Computed values

r2SCAN gives Ga3Sc4Zn (R-3m, No. 166) a bulk modulus B of 84 GPa.
PBEsol gives Pt8SbSi7Ti8 (F-43m, No. 216) a bulk modulus B of 175 GPa.
r2SCAN gives rocksalt AsSc a bulk modulus B of 92 GPa.
HSE06 predicts that LuLiSn2 (P4/nmm) has a bulk modulus B of 52 GPa.
EAM (force field) gives Ag3Al4Co (C222, No. 21) (remark: doubtful: it relaxed to a cell whose proportions differ from the given one's by over 8%) a bulk modulus B of 123 GPa.
PBEsol predicts that Ca4LaY3Zn4 (Cm, No. 8) (remark: doubtful: it relaxed to a cell whose proportions differ from the given one's by over 8%) has a bulk modulus B of 36 GPa.
r²SCAN+rVV10 predicts that Al2S4Sr (Cccm, No. 66) has a bulk modulus B of 43 GPa.
r2SCAN gives Zr2Ni4GaSb (P-3m1) a bulk modulus B of 162 GPa.
r2SCAN gives YAuZn11 (C2/m) a bulk modulus B of 100 GPa.
r2SCAN predicts that Fe2Re3 (P4132, No. 213) has a bulk modulus B of 288 GPa.
r2SCAN predicts that PtTi4S8 (C2/m) has a bulk modulus B of 74 GPa.
r2SCAN gives Hf3La4O12 (P-1, No. 2) a bulk modulus B of 156 GPa.
r2SCAN predicts that rruffite (Ca2Cu(AsO4)2·2H2O) has a bulk modulus B of 75 GPa.
PET-OMAD-S (machine-learned potential) gives KBaSb (P63/mmc) a bulk modulus B of 23 GPa.
r2SCAN predicts that CuSr6Zn5 (Cmmm, No. 65) has a bulk modulus B of 29 GPa.
r2SCAN predicts that C2RuSc2 (P4/mbm, No. 127) has a bulk modulus B of 212 GPa.
r2SCAN gives CaCuSeF (P4/nmm) a bulk modulus B of 74 GPa.
r²SCAN+D4 predicts that BiGeTe3 (R-3, No. 148) has a bulk modulus B of 21 GPa.
r2SCAN gives Mg2NiSn2 (C2/m, No. 12) a bulk modulus B of 58 GPa.
SevenNet-0 (machine-learned potential) predicts that CaCe3Se4 (Cmmm, No. 65) has a bulk modulus B of 61 GPa.
r2SCAN predicts that Zr2PdGa3 (P63/mmc) has a bulk modulus B of 135 GPa.
r2SCAN predicts that NNb (P-62m, No. 189) has a bulk modulus B of 300 GPa. Experimentally, NNb (hexagonal epsilon, P63/mmc) has a bulk modulus of 373 GPa (ceramic, 300 K, ultrasonic measurements).
LDA gives C2TaTi2 (C2/c, No. 15) a bulk modulus B of 214 GPa.
r2SCAN gives La6RuIr2Au (R3) a bulk modulus B of 44 GPa.
r²SCAN+rVV10 gives BaSiTe3 (P-1, No. 2) a bulk modulus B of 19 GPa.
r2SCAN gives CPbTm3 (Pm-3m, No. 221) a bulk modulus B of 90 GPa.
r2SCAN predicts that Y3Mg2TiS8 (R-3m) has a bulk modulus B of 69 GPa.
PBEsol predicts that TiTaPtAl5 (P4/mmm) has a bulk modulus B of 142 GPa.
r2SCAN predicts that O6ScSnTa (P42nm, No. 102) has a bulk modulus B of 212 GPa.
SevenNet-0 (machine-learned potential) predicts that Ag2AuSc (P4mm, No. 99) has a bulk modulus B of 92 GPa.
GAM gives ordered HgS0.25Te0.75 (P3m1, No. 156) a bulk modulus B of 29 GPa.
r2SCAN gives Ca3YSn12 (P4/mmm) a bulk modulus B of 52 GPa.